Computed values

Calculations on Ta3VBC3 (space group Cmcm) with PBEsol yield a magnetization M of 0.00 μ_B/atom.

Calculations on As3 Ga5 Te3 (space group Pmm2) with r2SCAN+rVV10 yield a magnetization M of 0.00 μ_B/atom.

With r2SCAN+rVV10, we obtain for KNaBi2 (space group P4/mmm) an optical transmission window width above the lowest-energy plasmon of 0.22 eV, a spectral width of the hyperbolic region of 2.37 eV, a CIELAB chroma of 1, a CIELAB lightness of 88, a colour coordinate a* of 0.00 and a b* of -1.

Calculations on Au1 Fr1 O2 (space group Cmcm) with r2SCAN yield a magnetization M of 0.00 μ_B/atom.

With r2SCAN+U, we obtain for CoPt2O3 (space group C2) a density ρ of 12.08 g/cm³ and a DOS(EF) of 0.094 per eV per atom.

Calculations on a neutral missing In atom (VIn) (site 1 of 3) in Ga1 In3 N7 Sc3 (space group Cm) (42-atom simulation cell) with PBE (remark: doubtful: the moment doesn't fit the electron count, so bands are partly filled on this k-mesh) yield a total spin magnetic moment of the cell of 2 Bohr magnetons and a maximum spin magnetic moment on a single atom of 0.125 Bohr magnetons.

Calculations on cubic antiperovskite Ca3NSb (uniaxially strained by +3.6% along [001]) with PBEsol yield a compression modulus of 56 GPa.

With LDA, we obtain for Al1 B1 P2 (space group P-4m2) a calculated direct band gap of 0.598 eV.

With PBE0@PBE, we obtain for SrAl2ZrO6 (space group P4/mmm) a calculated energy band gap of 4.35 eV.

With r2SCAN, we obtain for Sc2Ni2SnSb (space group P-4m2) a magnetization M of 0.00 μ_B/atom.

Calculations on Al1 As1 (uniaxially strained by -1% along [111]) with LDA yield a calculated energy band gap of 1.43 eV. Measurements on unstrained Al1 As1 (F-43m) find a band gap of 2.23 eV (4 K).

With r2SCAN, we obtain for LaOF (space group F-43m) a density ρ of 6.09 g/cm³, an energy relative to competing phases of 48 meV/atom and a cohesive energy Ec of 6.66 eV atom⁻¹. In experiments on LaOF (phase not stated), the density is 6.02 g/cm³.